Simulation summary

Formula  Symmetry  System  Theory  Calculated band gap [eV]  experiment
CsNiO₂Rb  Cmcm, orthorhombic  -  r2SCAN50  7.47  -
gallium monoxide (GaO)  Immm, orthorhombic  P = 4 GPa  GW (G0W0@HSE06)  4.31  -
Br₄HV  C2/c, monoclinic  -  r2SCAN+U+rVV10  1.20  -
AcNa₂S₄Y  P2/m, monoclinic  -  r2SCAN+rVV10  2.79  -
CaSn₂Te₃  P-3m1, trigonal  -  r2SCAN  0.82  -
AlNi₂Si₂  P-3m1, trigonal  -  HSE06  0.00  -
CdHg₂Te₃  Cc, monoclinic  -  HSE06+D3  0.59  -
Zr2HfGeO8  P-1  2 + 2 superlattice  PBEsol  3.97  -
pyrochlore Lu2Ti2O7  Fd-3m  +0.5% biaxial strain in the (001) plane  r2SCAN  3.06  -
O₄Sc₄Ti  I4/m, tetragonal  -  PBEsol+DMFT  0.00  -
wurtzite-derived N₃PZn₂  -  -  HSE06+D3  4.35  band gap 3.7 eV (powder, diffuse reflectance)
C₅H₄O₃  P2₁/c, monoclinic  -  HSE06  4.58  -
Heusler TiPd2Al  Fm-3m  (110) surface, 10.9 Å film  HSE06  0.00  -
β-silicon nitride  -  +2.25% [0001]/[11-20] shear strain  r2SCAN+D4  5.01  unstrained Si3N4 (amorphous): band gap 5.0 eV (approximate value)
CoGeIrMn  F-43m, cubic  P = 12 GPa  HISS  0.00  -
AlBaLiTe₃  Cmcm, orthorhombic  -  r2SCAN  1.37  -